DFT results

HgSnCO (space group R3m), neutral Hg vacancy, 64-atom cell
functional: HSE06
highest spin moment of any atom: 0.446 Bohr magnetons

In2GaSbSe3 (space group P3m1, no. 156)
functional: r2SCAN+rVV10
calculated E_gap: 0.21 eV

AlOCl (space group Pmmn)
functional: r2SCAN+D4
static dielectric constant: 6.3

Rb4Mn3Cl12 (space group Im-3m, no. 229)
functional: r2SCAN+U
net magnetization: 0.68 μB per atom

DyHS (space group P-6m2)
functional: self-consistent phonons (a learned potential corrected by PBEsol, on DFT's structure as the potential relaxed it when warm)
SCPH phonon free energy at 300 K using a machine-learned potential corrected to PBEsol: 60.1 meV/atom
SCPH volume V at T = 300 K using an interatomic potential corrected to PBEsol: 14.71 Å^3/atom
SCPH anharmonicity parameter σ at 300 K with a PBEsol-corrected interatomic potential: 0.27

cubic Rb2SnI6
functional: r2SCAN
calculated E_gap: 0.37 eV

PdAuPb2 (space group P-3m1, no. 164)
functional: PET-OMAD, harmonic, on a structure that the potential relaxed and DFT didn't
lowest Γ-point optical phonon frequency from a machine-learned potential (negative if imaginary): 67 cm⁻¹
ML-potential frequency of the top Gamma-point phonon excluding the LO shift: 167 cm⁻¹
lowest phonon frequency at cell-doubling wavevectors from a machine-learning potential (negative if imaginary): 30 cm⁻¹
wavenumber of the largest imaginary mode from a machine-learned force field (written as negative, 0 if absent): 0 cm⁻¹
highest phonon frequency from a machine-learned interatomic potential: 172 cm⁻¹
average vibrational frequency calculated with a machine-learned force field: 82 cm⁻¹

Sr2BiH (space group P4/mmm, no. 123)
functional: r2SCAN
calculated smallest direct gap: 0.698 eV

ordered CaIn1.5Al0.5 (space group P3m1, no. 156)
functional: r2SCAN
net magnetization: 0.00 μB per atom

AlN: AlN with 1 C, 1 Si and 2 H added, and 1 Al and 1 N removed, structure b19089
functional: PBEsol
E − E_initial: -0.45 eV

Cs3Au2Br (space group Cmcm)
functional: r2SCAN+rVV10
calculated density: 5.95 g cm⁻³
energy above the convex hull of competing phases: 41 meV/atom
E_coh: 2.76 eV atom⁻¹

Cr2O3 (space group P212121, no. 19)
functional: r2SCAN+U
ΔH_f: -2.21 eV atom⁻¹
experiment: Cr2O3 (eskolaite, R-3c): formation enthalpy -1134.7 kJ/mol (298 K)

α-eucryptite (LiAlSiO4) (space group R3, no. 146)
functional: r2SCAN
ΔH_f: -3.04 eV atom⁻¹
experiment: LiAlSiO4 (eucryptite): formation enthalpy -2115 kJ/mol (298 K)

PbH2 (space group P42/mnm, no. 136)
functional: PBE
electronic density of states near the Fermi level (within about 0.2 eV): 0.139 states/eV per atom

Cs2AgGeBr4Cl2 (space group I4/mmm, no. 139)
functional: r2SCAN
calculated density: 4.51 g cm⁻³
energy above the convex hull of competing phases: 18 meV/atom
E_coh: 2.89 eV atom⁻¹
N(E_F): 0.13 per eV per atom

CdSnO3 (space group Pnma, no. 62)
functional: MACE-MPA-0 (machine-learned potential)
ΔH_f: -1.56 eV atom⁻¹

Li2CuTaO4 (space group C2/m)
functional: HSE06
calculated E_gap: 2.96 eV

Ge2TeBr2 (space group R-3m, no. 166)
functional: r2SCAN+rVV10
net magnetization: 0.00 μB per atom

NaZnP (space group P63/mmc, no. 194)
functional: r2SCAN
calculated density: 3.32 g cm⁻³
E_coh: 2.53 eV atom⁻¹

B2 IrAl, 6 GPa
functional: r2SCAN
e-ph coupling constant: 0.093
electronic mean free path at T = 300 K: 133.8 nm

CaMnGe2O6 (space group C2/c)
functional: r2SCAN+U
maximum local magnetic moment: 4.21 Bohr magnetons
μ_0M_s: 0.00 T
energy advantage of parallel spin alignment over the best alternative arrangement: -8 meV per magnetic atom
experiment: ordered moment 4.17 μB (for Mn, 2 K, neutron powder diffraction)

MnGeTe2 (space group R-3m, no. 166)
functional: r2SCAN+rVV10
calculated density: 6.27 g cm⁻³
E_coh: 3.39 eV atom⁻¹

Cs2Hg3Po4 (space group C222)
functional: r2SCAN+rVV10
net magnetization: 0.00 μB per atom

Cu2MgZrO4 (space group C2/m, no. 12)
functional: r2SCANh
calculated direct gap E_g^dir: 2.97 eV
calculated density: 5.06 g cm⁻³

GdCu2Ge2 (space group I4/mmm, no. 139)
functional: r2SCAN+rVV10
calculated E_gap: 0.00 eV

NbP (space group I41md, no. 109), (100) plane strained biaxially by +0.75%
functional: PBE
lowest Γ-point phonon frequency excluding acoustic modes (imaginary reported as negative): 176.9 cm⁻¹

Hf2ZrTaN4 (space group I-4m2, no. 119)
functional: PBEsol
B_0: 298 GPa

NdMg3 (space group P63/mmc, no. 194)
functional: PBE
ΔH_f: -0.10 eV atom⁻¹

Sn3(PO4)F3 (space group R3)
functional: HSE06
calculated E_gap: 4.75 eV
experiment: band gap 4.31 eV (powder, 295 K, diffuse reflectance)

RhCdPb (space group Pnma, no. 62)
functional: r2SCAN
volume per atom: 20.4 Å^3/atom

hexagonal ZnIn2S4 (space group P63mc, no. 186), freestanding sheet, number of layers: 2
functional: PBE+D3(BJ)
cleaving energy: 0.66 J m-2

Ti2TcH2 (space group I4/mmm, no. 139)
functional: r2SCAN
intrinsic resistivity at 300 K: 15.0 uOhm cm